Entropy at 300 K: theory against experiment

zinc-blende CdTe (F-43m)
- calculated, DFT-LDA: 92.96 J/(K mol CdTe)
- calculated, r²SCAN: 95.2 J/(K mol CdTe)
- calculated, GGA-PBEsol: 94.88 J/(K mol CdTe)
- experiment: 100 J/(mol K) (standard entropy, single crystal, 298 K)

monoclinic HfO2
- calculated, GGA-PBEsol: 54.93 J/(K mol HfO2)
- calculated, r²SCAN: 54.18 J/(K mol HfO2)
- calculated, PET-OMAD-S (machine-learned potential): 56.34 J/(K mol HfO2)
- experiment: 59.31 J/(mol K) (standard entropy, 298.15 K, evaluated compilation)
- experiment: 59.4 J/(mol K) (standard entropy, monoclinic, 298 K)
- experiment: 14.18 cal/(mol K) (standard entropy, monoclinic, 298 K)

orthorhombic FeS2
- calculated, PET-OMAD-S (machine-learned potential): 52.86 J/(K mol FeS2)
- calculated, r²SCAN: 51.69 J/(K mol FeS2)
- calculated, GGA-PBEsol: 50.46 J/(K mol FeS2)
- experiment: 53.9 J/(mol K) (standard entropy, marcasite, 298.15 K)
- experiment: 53.89 J/(mol K) (standard entropy, marcasite, 298.15 K)

fcc Ir
- calculated, GGA-PBEsol: 35.03 J/(K mol Ir)
- calculated, r²SCAN: 35.68 J/(K mol Ir)
- calculated, PET-OMAD-S (machine-learned potential): 34.24 J/(K mol Ir)
- calculated, DFT-LDA: 34.56 J/(K mol Ir)
- calculated, GGA-PBE: 36.41 J/(K mol Ir)
- experiment: 36 J/(mol K) (standard entropy, 298 K)